compound  symmetry  system  method  remark  result
CuLaBaS3  Pnma, No. 62  -  r2SCAN  -  second-order elastic constant C44 42.5 GPa; second-order elastic constant C55 39.4 GPa; second-order elastic constant C66 34.9 GPa
SnNbMoO6  P42nm  -  r²SCAN+U shifted to the HSE06 gap  -  static refractive index n(0) 2.33; ion-clamped dielectric constant 5.45; refractive index at 589 nm 2.54; birefringence in the long-wavelength limit 0.125; birefringence at 589 nm 0.157; photon energy hν at the 1 per micron onset of direct absorption 1.70 eV
NaLiGd2Si4N8  Pca21  -  an estimate of Ce³⁺'s light (r²SCAN+U ΔSCF and a learned potential's force constants)  -  Ce(III) luminescence Stokes shift (est.) 0.57 eV; predicted full width at half maximum of each of the two Ce³⁺ emission sub-bands at 300 K 302 meV
ZnRh2Hf  Fm-3m, No. 225  -  SCAN+rVV10  -  V/N 14.7 A^3/atom
ScTlSe2  R-3m, No. 166  CB electrons  r²SCAN with spin–orbit coupling  The undoped crystal's own electrons and holes change the coefficient by 10 μV/K or more up to 10¹⁸ per cm³ at 600 K and up to 10¹⁹ at 900 K, and the second set's often at heavier doping and lower temperature too. Those values, of which some even have their sign reversed, hang on the gap, and on giving electrons and holes the same relaxation time. r2SCAN usually makes a gap too narrow. HSE06 gives these bands a gap of 0.88 eV  largest ratio of power factor to scattering time at 300 K 24 ×10¹⁰ W/(m K² s); largest ratio of power factor to scattering time at 600 K 57 ×10¹⁰ W/(m K² s); largest ratio of power factor to scattering time at 900 K 85 ×10¹⁰ W/(m K² s)
C8H14O12Sr2  P2_1/c, No. 14  -  HSE06  -  ion-clamped dielectric constant 2.44; refraction index 1.56; birefringence Δn 0.053; sub-gap reflectivity R 0.048; electronic polarisability 26.1 Å³ per formula unit
InRhRuSc  F-43m, No. 216  -  r2SCAN  -  intraband plasma frequency 4.87 eV; r.m.s. Fermi speed 4.89 ×10⁵ m/s; figure of merit ρ0λ 10.5 ×10⁻¹⁶ Ω m²
Al6IrBa  P4/mmm, No. 123  -  r2SCAN  -  absorptive part of the interband relative permittivity at 3 eV 15; absorptive part of the interband relative permittivity at 5 eV 6.3
C11H18EuI2N4O3  P-1, No. 2  -  HSE06  -  theoretical smallest direct band-gap energy Eg,dir 0.61 eV; bandgap calculated with spin–orbit coupling (SOC) 0.61 eV
Nb3Te4  P6_3/m, No. 176  300 K  r²SCAN+rVV10  -  phonon frequency below which 50% of the heat is carried 38 cm-1; phonon frequency below which 90% of the heat is carried 98 cm-1
Sn2Li2TeSe2  R-3m, No. 166  -  r²SCANh  without LO-TO splitting  highest phonon wavenumber at q = 0 (without LO–TO splitting) 313 cm-1
PdNi2  C2/m  -  OFR2  -  total magnetic moment per atom 0.58 μB per atom
Sc4C3  I-43d, No. 220  aluminum incorporated on the scandium sublattice, in the growth limit that most favours this defect  r²SCAN with HSE06 band edges  -  formation energy in the 0 charge state with the Fermi level at the valence band maximum 1.02 eV; formation energy in the -2 charge state with the Fermi level at the valence band maximum 3.13 eV
PtK2As2  Cmcm, No. 63  -  r²SCAN+rVV10  -  average self-force constant of K 30 N/m; average self-force constant of Pt 140 N/m; average self-force constant of As 123 N/m
Pb2AgBr5  C2/c, No. 15  CB electrons  HSE06 with spin–orbit coupling  -  thermopower S with 1e+18 carriers/cm³ at 300 K -638 uV/K; thermopower S with 1e+19 carriers/cm³ at 300 K -440 uV/K; thermopower S with 1e+20 carriers/cm³ at 300 K -243 uV/K; thermopower S with 1e+21 carriers/cm³ at 300 K -64 uV/K
CuRbCs4O2Se  P4/mmm, No. 123  -  r²SCAN+rVV10  -  energy above the ground-state hull 20 meV/atom; cohesive energy 3.05 eV atom⁻¹; density 4.27 g/cc
Al4Ga4Y3  Immm, No. 71  -  r2SCAN  -  L* (CIELAB colour) 81; a* value -1; b* (CIELAB color) -3; CIELAB chroma C* 3
Hf3NiS6  R-3, No. 148  -  r2SCAN  -  mean net atomic charge of Ni from Bader analysis 0.62 e; mean net atomic charge of Hf from Bader analysis 2.11 e; mean net atomic charge of S from Bader analysis -1.16 e
ordered SnSe0.5S1.5  Cm, No. 8  -  r²SCAN+rVV10  -  valence-band density-of-states effective mass 3.3 m_e; 300 K effective density of valence-band states NV 1.5e+20 per cm³; energy offset between the first and second valence bands 0.05 eV
CaLaRhCu  Amm2  -  MACE-MPA-0 (machine-learned potential)  -  lowest zone-center optical phonon frequency (negative if imaginary) 62.25 cm-1
Eu2SeBr2  P-3m1  -  r²SCAN+rVV10  -  300 K effective density of valence-band states NV 5.3e+20 per cm³; energy offset ΔE to the next same-spin valence band 0.00 eV
CsCuS2O8  P-1, No. 2  -  r²SCAN shifted to the HSE06 gap  -  principal refractive index at 589 nm (57° from b) 1.66; index of refraction at 589 nm along a principal axis tilted 39° from a 2.80; principal refractive index at 589 nm (35° from b) 3.25
CuPt4Ti3  Pmma, No. 51  -  r2SCAN  -  V/N 14.9 A^3/atom
Co3Si2  R-3m, No. 166  -  r2SCAN  -  lowest zone-center optical phonon frequency (negative if imaginary) 134.9 cm-1
K5Br4F  I4/mmm, No. 139  -  r²SCAN+rVV10  -  energy above the ground-state hull 71 meV/atom; cohesive energy 3.25 eV atom⁻¹; density 2.75 g/cc
MgCuSe2  P-6m2  -  LDA  -  V/N 21.0 A^3/atom
WMnB  Pmma  -  r2SCAN  -  mean net atomic charge of W from Bader analysis 0.72 e; mean net atomic charge of Mn from Bader analysis 0.29 e; mean net atomic charge of B from Bader analysis -1.01 e
Cs2O8IBr  I-4m2  +1% biaxial strain in the (001) plane  DD-RSH-CAM  -  theoretical minimum direct energy gap 8.202 eV
Pt2Li5H9  I4/mcm, No. 140  p-type carriers  r²SCAN with spin–orbit coupling  The undoped crystal's own electrons and holes change the coefficient by 10 μV/K or more up to 10¹⁹ per cm³ at 300 K, up to 10²⁰ at 600 K and up to 10²⁰ at 900 K, and the second set's often at heavier doping and lower temperature too. Those values, of which some even have their sign reversed, hang on the gap, and on giving electrons and holes the same relaxation time. r2SCAN usually makes a gap too narrow. HSE06 gives these bands a gap of 0.78 eV  thermopower S with 1e+18 carriers/cm³ at 900 K -104 uV/K; thermopower S with 1e+19 carriers/cm³ at 900 K -82 uV/K; thermopower S with 1e+20 carriers/cm³ at 900 K 127 uV/K; thermopower S with 1e+21 carriers/cm³ at 900 K 102 uV/K
Am6UO12  R-3, No. 148  -  r2SCAN  -  E_f -3.37 eV atom⁻¹
TaSi  I41md  on the lattice of TaAs  PBEsol+SOC  -  near-Fermi-level density of states (DOS, window half-width ≈ 0.2 eV) 0.830 states/eV per atom; mean Fermi velocity ⟨vF⟩ 2.293 10⁵ m/s
La2Si3O9  P63/m  at 300 K  r2SCAN  -  phonon frequency below which 50% of the heat is carried 56 cm-1; phonon frequency below which 90% of the heat is carried 316 cm-1